In the lab, unstrained GaAs (F-43m) shows a volume of 22.59 Å³/atom (diffraction).
Q: What does GFN1-xTB (tight binding) give for SC16 gallium monoarsenide (space group Pa-3, no. 205) ([110] axis strained uniaxially by +2%)?
A: The volume is 22.3 Å³ per atom.

Task: estimate the DFT (PBEsol) result for RbLaO(CO3) (space group P-6m2, no. 187).
Answer: volume 16.0 Å³ per atom

Q: What does SCAN give for Ag2Al2SeS3 (space group C2) (remark: doubtful: it includes the strain energy of another functional's geometry)?
A: The formation energy is -0.87 eV per atom.

Q: What does DFT (r2SCAN) give for La4Ga2Si5 (space group P2/m, no. 10)?
A: The states at the Fermi level is 0.34 per eV per atom.

Q: What does r2SCAN+U give for LiTl3Cr2Cl9 (space group P-3m1, no. 164)?
A: The electron effective mass is 0.96 electron masses.

Q: What does DFT (r2SCAN) give for SnGe4Si (space group Imm2) (at 1.5 GPa)?
A: The lowest optical phonon at the zone centre (negative if imaginary) is 63.40 cm⁻¹.

Task: estimate the r2SCAN+rVV10 result for Cu3Au(111) bonded to Li2CO3(001) (remark: this method failed a lab check: a work of adhesion's change between two substrates).
Answer: work of separation 0.42 J/m², work of adhesion (at most twice the metal's surface energy) 0.42 J/m² and contact angle 138 degrees

Task: estimate the DFT (r2SCAN) result for Ir2Ga2Sn (space group Pcca).
Answer: formation energy -0.40 eV per atom

Task: estimate the DFT (r2SCAN) result for TiAuGa (space group F-43m, no. 216).
Answer: elastic constant (C11) 173 GPa, elastic constant (C12) 112 GPa and elastic constant (C44) 73.1 GPa

Q: What does r2SCAN+rVV10 give for Ba2Sc2AsP (space group Imma)?
A: The volume is 32.5 Å³ per atom.

Task: estimate the r2SCAN+U result for YCrTiO6 (space group Cc, no. 9).
Answer: elastic constant (C44) 78.5 GPa, elastic constant (C55) 67.9 GPa, elastic constant (C66) 73.2 GPa, elastic constant (C15) -18.0 GPa, elastic constant (C25) 32.8 GPa and elastic constant (C35) 9.1 GPa

Q: What does r2SCAN with HSE06 band edges give for As on Ga's site in CuPt-ordered GaAlAs2 (space group R3m) (in the growth that favours it most)?
A: The formation energy with Fermi level in mid gap is 1.60 eV.

Q: What does DFT (r2SCAN) give for Y2Cu3AgGa4 (space group P-4m2, no. 115)?
A: The unscreened plasma energy of free electrons is 6.01 eV, the least unscreened plasma energy over polarisations is 5.79 eV, the lowest plasmon is 13.75 eV, the plasmonic quality −ε1/ε2 at 633 nm is 0.92, the sunlight absorbed by an opaque piece is 34 % and the daylight through a 10 nm film is 38 %.

Q: What does DFT (r2SCAN) give for Cu4ZnGe (space group Cmcm, no. 63)?
A: The mean Bader charge (Cu) is -0.05 e, the mean Bader charge (Zn) is 0.26 e and the mean Bader charge (Ge) is -0.05 e.

Q: What does r2SCAN+U give for Tutton salt Rb2Co(SeO4)2·6H2O?
A: The hole mass (at 3° from c) is 41 m_e.

Task: estimate the r2SCAN+SOC result for free holes in Ba6Sc2W3O18 (space group R-3m, no. 166).
Answer: Seebeck coefficient at 300 K (doping 1e+18 per cm³) 774 μV/K, Seebeck coefficient at 300 K (doping 1e+19 per cm³) 575 μV/K, Seebeck coefficient at 300 K (doping 1e+20 per cm³) 378 μV/K and Seebeck coefficient at 300 K (doping 1e+21 per cm³) 188 μV/K

Q: What does hybrid DFT (HSE06) give for Zn3In2O6 (space group R3m)?
A: The electronic permittivity is 3.94, the refractive index is 1.99, the birefringence is 0.019, the reflectance below the gap is 0.109 and the electronic polarisability is 16.5 Å³ per formula unit.

Q: What does r2SCAN with HSE06 band edges give for Mg(Al) in Ba6Sc2Al4O15 (space group P2/c, no. 13) (Wyckoff position 4g (0.25, 0.25, 0.05)) (remark: further charges may be stable)?
A: The transition level above valence band (0/-1) is 1.16 eV and the transition level below conduction band (0/-1) is 4.21 eV.

Task: estimate the DFT (r2SCAN) result for CaPtAl9 (space group P6_3/mmc, no. 194).
Answer: bulk modulus 83 GPa

Task: estimate the DFT (r2SCAN) result for MgZnTi2O6 (space group C2/c, no. 15).
Answer: energy above hull 102 meV/atom, cohesive energy 5.81 eV/atom and density 4.05 g/cm³

Q: What does DFT (r2SCAN) give for Sr2PdCu3Ga4 (space group P-4m2, no. 115)?
A: The mean Bader charge (Sr) is 1.38 e, the mean Bader charge (Pd) is -0.82 e, the mean Bader charge (Cu) is -0.50 e and the mean Bader charge (Ga) is -0.11 e.

Task: estimate the DFT (r2SCAN) result for Y3AgO6 (space group P-1) (at 600 K).
Answer: frequency below which heat is carried in 100 nm grains (50%) 86 cm-1 and frequency below which heat is carried in 100 nm grains (90%) 288 cm-1

Task: estimate the CHGNet 0.3.0 (machine-learned potential) result for MnTeS2 (space group R-3m, no. 166).
Answer: volume 19.3 Å³ per atom

Q: What does vdW-DF2 give for Cd7SSe5Te (space group R3m) (remark: doubtful: it includes the strain energy of another functional's geometry)?
A: The formation energy is -0.44 eV per atom.

Task: estimate the r2SCAN+U result for V3Si2O8 (space group Pc).
Answer: volume 10.1 Å³ per atom

Task: estimate the DFT (r2SCAN) result for Cr2CoIr (space group P4/mmm, no. 123).
Answer: quadrupole coupling size (Co) 44.4 MHz and highest NQR line (Co) 9.47 MHz

Task: estimate the r2SCAN with HSE06 band edges result for interstitial Si in chalcopyrite BeSiAs2 (space group I-42d) (in the growth that favours it most).
Answer: formation energy with Fermi level at valence band top (charge +2) 2.94 eV, formation energy with Fermi level at valence band top (charge +1) 3.90 eV, formation energy with Fermi level at valence band top (charge 0) 4.62 eV, formation energy with Fermi level at valence band top (charge -1) 6.14 eV and formation energy with Fermi level at valence band top (charge -2) 7.91 eV

Task: estimate the r2SCAN+rVV10 result for CrFe3As3 (space group C2/m, no. 12) (remark: the magnetic order is undecided).
Answer: largest atomic moment 2.83 μB, magnetisation 0.08 T, size of the spin polarisation at Fermi level 6 % and lead of parallel spins over the best other order -58 meV per magnetic atom

Q: What does DFT (r2SCAN) give for the (100) surface of Ir4Ge5 (space group P-4c2) (ending in Ge over Ge and Ge, from the bulk band edges)?
A: The surface electron affinity is 4.43 eV.

Task: estimate the optB86b-vdW result for AlIn2GaTe2SeS (space group Cm).
Answer: hole mass (harmonic mean over directions) 0.419 m_e

Q: What does r2SCAN+U+rVV10 shifted to the HSE06 gap give for RbMnSnBr5 (space group C2/c, no. 15)?
A: The onset of direct absorption at 1 per μm is 3.41 eV, the theoretical onset above band gap is 0.19 eV, the onset of direct absorption at 10 per μm is 3.63 eV, the direct absorption at 589 nm is 0.00 per μm and the efficiency of an ideal solar cell 0.5 μm thick by direct absorption is 1.5 %.

Q: What does r2SCAN+U give for CuNi2SbO6 (space group R3, no. 146)?
A: The elastic constant (C15) is -3.7 GPa.